PBEsol with spin–orbit coupling run on CaLaPtZn (Amm2) finished: total e–ph coupling constant = 0.57, proportion of the total e-ph coupling strength λ carried by the three lowest-lying branches = 56 %, superconducting critical temperature Tc = 1.1 K, Tc (anisotropic) = 1.8 K, Tc^McMillan = 1.3 K, superconducting transition temperature from the Allen–Dynes formula = 1.3 K
PBEsol with spin–orbit coupling run on Pd3Te4 (Fd-3m) finished: total e–ph coupling constant = 0.47, proportion of the total e-ph coupling strength λ carried by the three lowest-lying branches = 21 %, superconducting critical temperature Tc = 0.51 K, Tc (anisotropic) = 0.58 K, Tc^McMillan = 0.62 K, superconducting transition temperature from the Allen–Dynes formula = 0.63 K; vs lab value: Pd1.5Te2 (alloy): superconducting temperature = 2.21 K
DFT-r2SCAN run on Y2AlSi2 (Immm) finished: total e–ph coupling constant = 0.39, proportion of the total e-ph coupling strength λ carried by the three lowest-lying branches = 20 %, superconducting critical temperature Tc = 0.34 K, Tc (anisotropic) = 0.42 K, Tc^McMillan = 0.39 K, superconducting transition temperature from the Allen–Dynes formula = 0.40 K
DFT-PBEsol run on Pd4Nb5As4 (I4/m) finished: total e–ph coupling constant = 0.51, proportion of the total e-ph coupling strength λ carried by the three lowest-lying branches = 17 %, superconducting critical temperature Tc = 1.2 K, Tc (anisotropic) = 1.5 K, Tc^McMillan = 1.3 K, superconducting transition temperature from the Allen–Dynes formula = 1.4 K
DFT-r2SCAN run on Pd3RuSc4 (P4/mmm) finished: total e–ph coupling constant = 0.22, proportion of the total e-ph coupling strength λ carried by the three lowest-lying branches = 34 %, superconducting critical temperature Tc = 0.00 K, Tc (anisotropic) = 0.00 K, electronic specific heat coefficient γ including electron-phonon enhancement = 10 mJ/(K² mol of formula units), density of states at the Fermi level for both spins = 0.45 per eV per atom
DFT-r2SCAN run on Al2Ti (I4_1/amd) finished: total e–ph coupling constant = 0.17, proportion of the total e-ph coupling strength λ carried by the three lowest-lying branches = 13 %, superconducting critical temperature Tc = 0.00 K, Tc (anisotropic) = 0.00 K, electronic specific heat coefficient γ including electron-phonon enhancement = 2.6 mJ/(K² mol of formula units), density of states at the Fermi level for both spins = 0.31 per eV per atom
PBEsol with spin–orbit coupling run on BiZrSc (P4/nmm) finished: total e–ph coupling constant = 0.47, proportion of the total e-ph coupling strength λ carried by the three lowest-lying branches = 37 %, superconducting critical temperature Tc = 0.56 K, Tc (anisotropic) = 0.64 K, Tc^McMillan = 0.70 K, superconducting transition temperature from the Allen–Dynes formula = 0.72 K
DFT-r2SCAN run on Ni2GeSi (Pmc2_1) finished: total e–ph coupling constant = 0.22, proportion of the total e-ph coupling strength λ carried by the three lowest-lying branches = 23 %, superconducting critical temperature Tc = 0.00 K, Tc (anisotropic) = 0.00 K, electronic specific heat coefficient γ including electron-phonon enhancement = 3.0 mJ/(K² mol of formula units), density of states at the Fermi level for both spins = 0.26 per eV per atom
PBEsol with spin–orbit coupling run on SnAg3Te4 (I-42m) finished: total e–ph coupling constant = 0.36, proportion of the total e-ph coupling strength λ carried by the three lowest-lying branches = 39 %, superconducting critical temperature Tc = 0.00 K, Tc (anisotropic) = 0.00 K, electronic specific heat coefficient γ including electron-phonon enhancement = 14 mJ/(K² mol of formula units), density of states at the Fermi level for both spins = 0.54 per eV per atom
DFT-r2SCAN run on Pd3La7 (P6_3mc) finished: total e–ph coupling constant = 0.82, proportion of the total e-ph coupling strength λ carried by the three lowest-lying branches = 12 %, superconducting critical temperature Tc = 3.0 K, Tc (anisotropic) = 2.9 K, Tc^McMillan = 3.2 K, superconducting transition temperature from the Allen–Dynes formula = 3.3 K; vs lab value: superconducting temperature = 1.45 K (from the heat capacity's jump, on a polycrystal)
PBEsol with spin–orbit coupling run on Mg2PtSi (P63/mmc) finished: total e–ph coupling constant = 0.27, proportion of the total e-ph coupling strength λ carried by the three lowest-lying branches = 27 %, superconducting critical temperature Tc = 0.00 K, Tc (anisotropic) = 0.00 K, electronic specific heat coefficient γ including electron-phonon enhancement = 2.6 mJ/(K² mol of formula units), density of states at the Fermi level for both spins = 0.22 per eV per atom
DFT-r2SCAN run on Ti6Ni7Ga16 (Fm-3m) finished: total e–ph coupling constant = 0.33, proportion of the total e-ph coupling strength λ carried by the three lowest-lying branches = 27 %, superconducting critical temperature Tc = 0.00 K, Tc (anisotropic) = 0.00 K, electronic specific heat coefficient γ including electron-phonon enhancement = 29 mJ/(K² mol of formula units), density of states at the Fermi level for both spins = 0.32 per eV per atom
PBEsol with spin–orbit coupling run on Al2IrRh (Fm-3m) finished: total e–ph coupling constant = 0.19, proportion of the total e-ph coupling strength λ carried by the three lowest-lying branches = 49 %, superconducting critical temperature Tc = 0.00 K, Tc (anisotropic) = 0.00 K, electronic specific heat coefficient γ including electron-phonon enhancement = 4.3 mJ/(K² mol of formula units), density of states at the Fermi level for both spins = 0.38 per eV per atom
DFT-PBEsol run on AlMnCu2 Heusler alloy (Fm-3m) finished: minority-spin electron-phonon coupling constant λ = 0.21, minority-spin transport electron-phonon coupling constant = 0.24
DFT-r2SCAN run on Tl3Tm (Pm-3m) finished: total e–ph coupling constant = 0.66, proportion of the total e-ph coupling strength λ carried by the three lowest-lying branches = 35 %, superconducting critical temperature Tc in the absence of 4f moments = 1.5 K, anisotropic superconducting Tc neglecting 4f magnetic moments = 1.6 K, McMillan Tc neglecting 4f magnetic moments = 1.7 K, Allen–Dynes Tc neglecting 4f magnetic moments = 1.7 K
DFT-r2SCAN run on Pd4SrB (Pnma) finished: total e–ph coupling constant = 0.20, proportion of the total e-ph coupling strength λ carried by the three lowest-lying branches = 12 %, superconducting critical temperature Tc = 0.00 K, Tc (anisotropic) = 0.00 K, electronic specific heat coefficient γ including electron-phonon enhancement = 4.4 mJ/(K² mol of formula units), density of states at the Fermi level for both spins = 0.26 per eV per atom
DFT-r2SCAN run on MoWV (I4mm) finished: total e–ph coupling constant = 0.18, proportion of the total e-ph coupling strength λ carried by the three lowest-lying branches = 37 %, superconducting critical temperature Tc = 0.00 K, Tc (anisotropic) = 0.00 K, electronic specific heat coefficient γ including electron-phonon enhancement = 3.2 mJ/(K² mol of formula units), density of states at the Fermi level for both spins = 0.38 per eV per atom
DFT-r2SCAN run on Al4IrGe (I4_1/amd) finished: total e–ph coupling constant = 0.38, proportion of the total e-ph coupling strength λ carried by the three lowest-lying branches = 19 %, superconducting critical temperature Tc = 0.25 K, Tc (anisotropic) = 0.26 K, Tc^McMillan = 0.30 K, superconducting transition temperature from the Allen–Dynes formula = 0.31 K
DFT-r2SCAN run on BaNb4O6 (P4/mmm) finished: total e–ph coupling constant = 0.26, proportion of the total e-ph coupling strength λ carried by the three lowest-lying branches = 6 %, superconducting critical temperature Tc = 0.00 K, Tc (anisotropic) = 0.00 K, electronic specific heat coefficient γ including electron-phonon enhancement = 6.6 mJ/(K² mol of formula units), density of states at the Fermi level for both spins = 0.20 per eV per atom
DFT-r2SCAN run on YPd2Si (Pnma) finished: total e–ph coupling constant = 0.34, proportion of the total e-ph coupling strength λ carried by the three lowest-lying branches = 18 %, superconducting critical temperature Tc = 0.00 K, Tc (anisotropic) = 0.00 K, electronic specific heat coefficient γ including electron-phonon enhancement = 4.3 mJ/(K² mol of formula units), density of states at the Fermi level for both spins = 0.35 per eV per atom
DFT-r2SCAN run on LaZr2Pd9 (P4/mmm) finished: total e–ph coupling constant = 0.06, proportion of the total e-ph coupling strength λ carried by the three lowest-lying branches = 13 %, superconducting critical temperature Tc = 0.00 K, Tc (anisotropic) = 0.00 K, electronic specific heat coefficient γ including electron-phonon enhancement = 3.5 mJ/(K² mol of formula units), density of states at the Fermi level for both spins = 0.12 per eV per atom
DFT-r2SCAN run on Nb3S2 (I4/mmm) finished: total e–ph coupling constant = 0.51, proportion of the total e-ph coupling strength λ carried by the three lowest-lying branches = 33 %, superconducting critical temperature Tc = 1.6 K, Tc (anisotropic) = 2.4 K, Tc^McMillan = 1.8 K, superconducting transition temperature from the Allen–Dynes formula = 1.8 K
DFT-r2SCAN run on Zn3Sr5 (P4/mmm) finished: total e–ph coupling constant = 0.29, proportion of the total e-ph coupling strength λ carried by the three lowest-lying branches = 20 %, superconducting critical temperature Tc = 0.00 K, Tc (anisotropic) = 0.00 K, electronic specific heat coefficient γ including electron-phonon enhancement = 17 mJ/(K² mol of formula units), density of states at the Fermi level for both spins = 0.71 per eV per atom
PBEsol with spin–orbit coupling run on HfNi2Sb (P6_3/mmc) finished: total e–ph coupling constant = 0.42, proportion of the total e-ph coupling strength λ carried by the three lowest-lying branches = 27 %, superconducting critical temperature Tc = 0.36 K, Tc (anisotropic) = 0.48 K, Tc^McMillan = 0.41 K, superconducting transition temperature from the Allen–Dynes formula = 0.41 K